Simulation summary

Calculations on a F substitutional on Te in orthorhombic RhGeTe in Pbca (in the growth environment that most promotes this defect) with r2SCAN with HSE06 band edges (remark: further charges may be stable) yield a formation energy with Fermi level at valence band top (charge +1) of 1.37 eV and a formation energy with Fermi level at valence band top (charge 0) of 2.02 eV.
Calculations on monoclinic GaAl2N2P in Cm with MS2 yield a theoretical band gap of 0.00 eV.
Calculations on 2H-germanium carbide (-1.5% (0001) biaxial strain) with LDA yield a volume of 11.3 Å³ per atom.
With PET-OMAD-S (machine-learned potential), we obtain for tetragonal Rh3Cu intermetallic in P4/mmm a formation energy of 0.04 eV per atom.
Calculations on positive charge carriers (holes) in monoclinic SrYScTe4 (strontium yttrium scandium telluride) in P2/m with r2SCAN + SOC (remark: The undoped crystal's own electrons and holes change the coefficient by 10 μV/K or more up to 10¹⁸ per cm³ at 600 K and up to 10¹⁹ at 900 K, and the second set's often at heavier doping and lower temperature too. Those values hang on the gap, and on giving electrons and holes the same relaxation time. r2SCAN usually makes a gap too narrow. HSE06 gives these bands a gap of 0.73 eV) yield a Seebeck coefficient at 300 K (doping 1e+18 per cm³) of 355 μV/K, a Seebeck coefficient at 300 K (doping 1e+19 per cm³) of 173 μV/K, a Seebeck coefficient at 300 K (doping 1e+20 per cm³) of 61 μV/K and a Seebeck coefficient at 300 K (doping 1e+21 per cm³) of 21 μV/K.
With r2SCAN with HSE06 band edges, we obtain for a Cl substitutional on O in monoclinic lanthanum metaborate in C2/c (site (0.2, 0.42, 0.5), multiplicity 8, Wyckoff letter f) a transition level above valence band (+1/-1) of 4.90 eV and a transition level below conduction band (+1/-1) of 2.49 eV.
Calculations on orthorhombic CuNbW2Te6 (copper niobium tungsten telluride) in Cmc21 (temperature: 600, bands: hse06, carriers: holes, doping: 19) with r2SCAN's bands fitted to HSE06's (with spin-orbit coupling) yield a band gap of the bands used, in HSE06 with spin-orbit coupling of 0.58 eV.
With r²SCAN, we obtain for trigonal Sr3CrTa2O9 (strontium chromium tantalum oxide) in P-3m1 a mean spins with what they induce (Cr) of 2 μB.
With r2SCAN+rVV10, we obtain for AmOBr in P4/nmm a net magnetic moment of 2.00 μB per atom.
With r²SCAN, we obtain for orthorhombic VCrRhIr intermetallic in Pmmm a reflectance (450 nm) of 64 %, a reflectance (550 nm) of 66 %, a reflectance (633 nm) of 66 % and a reflectance (650 nm) of 66 %.
Calculations on monoclinic SrCaY2Se4 (strontium calcium yttrium selenide) in P2/m with r2SCAN+rVV10 yield a colour CIELAB (L*) of 34, a colour CIELAB (a*) of 27, a colour CIELAB (b*) of -4 and a colour CIELAB (C*) of 28.
With r2SCAN with HSE06 band edges, we obtain for Cu on Mg's site in MgSeO4 in Pnma (remark: further charges may be stable) a unpaired electrons (charge +1) of 2, a unpaired electrons (charge 0) of 1 and a unpaired electrons (charge -1) of 0.00.
With r²SCAN, we obtain for TaW2Mo in Pmmm a theoretical band gap with spin-orbit coupling of 0.00 eV.
Calculations on a Mo substitutional on Si in tetragonal hafnium silicate in I41/amd (in the growth environment that most promotes this defect) with r2SCAN with HSE06 band edges yield a formation energy with Fermi level at valence band top (charge -4) of 27.31 eV.
Calculations on CdHgSeTe in Pmc21 with HSE06 yield a volume of 32.2 Å³ per atom.
Experimentally, Sr3ZnPtO6 (R-3c) has a volume of 13.65 Å³/atom (293 K, diffraction). Calculations on rhombohedral Sr3ZnPtO6 (strontium zinc platinum oxide) in R-3c with r²SCAN yield a volume at 300 K of 13.81 Å³/atom, a density at 300 K of 6.77 g/cm³, a static bulk modulus of 121 GPa and a bulk modulus at 0 K of 118 GPa.
Calculations on orthorhombic La3RuTe (lanthanum ruthenium telluride) in Pnma with r2SCAN+rVV10 (remark: metallic, and in good metals electrons carry most of the heat) yield a bulk over shear modulus of 1.98, a longitudinal sound speed of 3.15 km/s, a transverse sound speed of 1.73 km/s, a mean sound speed of 1.93 km/s, a Debye temperature of 185 K and a minimum lattice thermal conductivity of 0.38 W/(m K).
With r²SCAN, we obtain for triclinic Li8TaO6 (lithium tantalum oxide) in P-1 an energy above hull of 91 meV/atom, a cohesive energy of 4.69 eV/atom, a density of 4.27 g/cm³ and a formation energy with spin-orbit coupling of -2.186 eV/atom.
With r²SCAN, we obtain for orthorhombic LaPtAl intermetallic in Pnma a states at the Fermi level of 0.42 per eV per atom.
Calculations on monoclinic Sc4MgO (scandium magnesium oxide) in C2/c with r²SCAN yield a plasma frequency of 1.63 eV, a rms Fermi velocity of 1.52 ×10⁵ m/s, a resistivity times mean free path of 31.0 ×10⁻¹⁶ Ω m², a lowest plasma frequency of 1.37 eV, a highest plasma frequency of 1.91 eV and a resistivity times mean free path along best axis of 24.2 ×10⁻¹⁶ Ω m².
With HSE06, we obtain for monoclinic Cs2AgU3S8 (cesium silver uranium sulfide) in Cm a theoretical least direct gap of 0.24 eV.
With MACE-MPA-0 (machine-learned potential), we obtain for orthorhombic MgCd3S3Se in Pmmm a bulk modulus of 70 GPa.
With r²SCAN, we obtain for a (110) slab of tetragonal SrAuIn3 intermetallic in I4mm a work function of 3.62 eV.
Calculations on trigonal TbDyO2(CN2) in P3m1 with r²SCAN yield a mean electron effective mass of 0.75 electron masses.
With r2SCAN+rVV10, we obtain for C13H15CuN3O5 in Pc an electrons per atom (filled shells, N 2p) of 3.4, a band centre from the valence band top (filled shells, N 2p) of -4.98 eV, an electrons per atom (filled shells, H 1s) of 0.6, a band centre from the valence band top (filled shells, H 1s) of -6.05 eV, an electrons per atom (filled shells, Cu 3d) of 9.3 and a band centre from the valence band top (filled shells, Cu 3d) of -2.08 eV.
With r2SCAN+rVV10, we obtain for glassy B37N31H32 (at.%, mass density 2.618 g cm⁻³) (remark: a learned potential made the glass; the glass is under strong stress) a harmonic heat capacity (500 K) of 1.58 J/(g K) and a harmonic heat capacity (600 K) of 1.81 J/(g K).
With r2SCAN+U, we obtain for hexagonal Zn2Ni3O8 (zinc nickel oxide) in P63mc a formation energy of -1.01 eV per atom.
As measured, unstrained AuAl2 (Fm-3m) has a volume of 18.00 Å³/atom (diffraction). Calculations on purple plague (AuAl2) in Fm-3m (-2% (111) biaxial strain) with r²SCAN yield a volume of 17.7 Å³ per atom.
Calculations on Cu6Sn5 (001) grown on La2Hf2O7 (110) with r2SCAN+rVV10 yield a shortest distance across of 1.98 Å.
Calculations on hexagonal NbFe6Ge6 (niobium iron germanide) in P6/mmm with PBEsol yield a current weighted mean free path at 300 K of 1.2 nm and a size of the currents spin polarisation of 0.0 %.
Calculations on cubic K6MgH8 (potassium magnesium hydride) in Fm-3m with r2SCAN + SOC yield a r2SCAN gap with the coupling of 2.72 eV.
Calculations on a W substitutional on Ta in trigonal barium metatantalate in P-31m with r2SCAN with HSE06 band edges yield a unpaired electrons (charge +1) of 0.00, a unpaired electrons (charge 0) of 1, a unpaired electrons (charge -1) of 0.00 and a unpaired electrons (charge -2) of 1.